First-principles data

With r2SCAN+rVV10, we obtain for AcPaO4 (R-3m) a volume of 15.1 Å³/atom.
With a learned potential, which relaxed it where DFT didn't, we obtain for Na2CuH4 (I4/mmm) a volume, as a learned potential alone relaxes it of 10.07 Å³ per atom, a formation energy, as a learned potential alone relaxes it of -0.013 eV per atom and an energy above rivals, as a learned potential alone relaxes it of 147 meV per atom.
Calculations on Na3As-type Li3P (under biaxial strain of +2% in the (11-20) plane) with DFT (PBEsol) yield a hole mass (harmonic mean over directions) of 0.576 m_e, a shear modulus (Hill average) of 32.58 GPa, a Young's modulus (Hill average) of 75.18 GPa, an energy relative to the unstrained cell of 3.165 meV/atom and a mean in-plane stress, positive in tension of 1.877 GPa.
With DFT (PBEsol), we obtain for AgTa2Sb3 (P-4m2) a density of states within about 0.2 eV of the Fermi level of 0.504 states/eV per atom, a shear modulus (Hill average) of 72.00 GPa, a Young's modulus (Hill average) of 183.6 GPa, an elastic constant C11 of 191.1 GPa, an elastic constant C12 of 121.1 GPa and an elastic constant C13 of 86.12 GPa.
With r2SCAN meta-GGA, we obtain for HfNbN2 (P-6m2) a volume of 11.1 Å³/atom.
Calculations on KSbO3 (R-3) with r2SCAN+rVV10 yield a density of 4.57 g/cm³, an energy above competing phases of 12 meV/atom and a cohesive energy of 4.29 eV/atom.
Calculations on Pb2SnI2Cl4 (R-3m) with r2SCAN+rVV10 yield a volume of 32.9 Å³/atom.
Calculations on zinc-blende InP (F-43m) (+1% biaxial strain in the (111) plane) with HSE06@PBE yield a calculated band gap of 1.17 eV. In the lab, unstrained InP (F-43m) shows a band gap of 1.42 eV.
Calculations on Cs2TiBrI5 (I4mm) with DFT-LDA yield a lowest optical phonon at the zone centre (negative if imaginary) of 17.74 cm⁻¹.
Calculations on L12 Pt3Lu (Pm-3m) with DFT (PBEsol) yield a volume of 16.3 Å³/atom. Experimentally, it has a volume of 16.33 Å³/atom (diffraction).
Calculations on Y2ScInN4 (P4mm) with DFT (PBEsol) yield an elastic Debye temperature of 532.2 K.
Calculations on GdFeO3-type BiMnO3 with r2SCAN meta-GGA yield a calculated band gap of 0.13 eV. In the lab, BiMnO3 (monoclinic distorted perovskite, C2/c) shows a band gap of 0.9 eV (powder, soft X-ray emission and absorption).